Q: What does an optimally tuned hybrid with spin-orbit coupling give for AgCd<sub>2</sub>GaSe<sub>4</sub> [I-42m]?
A: The calculated VBM–CBM gap is 1.79 eV.
Experiment gives AgCd2GaSe4 (phase not stated) a band gap of 1.7 eV (293 K, approximate value).

Q: What does HSE06 give for PdAgZn [I4mm] (remark: doubtful: it relaxed to a cell whose proportions differ from the given one's by over 8%)?
A: The Debye temperature from elastic constants is 238.8 K.

Q: What does r2SCAN give for KAuC<sub>2</sub> [P4/mmm]?
A: The elastic stiffness C11 is 29.5 GPa, the elastic stiffness C12 is 15.6 GPa, the elastic stiffness C13 is 1.1 GPa, the elastic stiffness C33 is 433 GPa, the elastic stiffness C44 is 1.4 GPa and the elastic stiffness C66 is 16.9 GPa.

Task: estimate the HSE06 result for a (110) film of YZr<sub>2</sub>Ga (thickness ≈ 8 Å, indices referred to the ordered cell, Ti substituted for the outermost Zr) (remark: doubtful).
Answer: work function Φ 3.33 eV

Q: What does r2SCAN give for CuVO<sub>3</sub>F [P-1]?
A: The average on-site force constant of Cu is 207 N/m, the average on-site force constant of V is 553 N/m, the average on-site force constant of O is 252 N/m and the average on-site force constant of F is 114 N/m.

Q: What does LDA give for PdNi3 [Imm2] (no spin) (remark: doubtful: it includes the strain energy of another functional's geometry)?
A: The total energy relative to the FM-initialised calculation is 44.49 meV per Ni atom.

Q: What does r2SCAN give for V<sub>5</sub>WCr<sub>6</sub> [Cmmm]?
A: The magnetization is 0.26 T and the spin polarization ratio at the Fermi level is -60 %.

Task: estimate the r2SCAN result for Lu<sub>7</sub>Ni<sub>2</sub>Te<sub>2</sub> [Imm2].
Answer: volume per atom 24.3 A^3/atom
Experimentally, it has a volume of 24.54 Å³/atom (diffraction).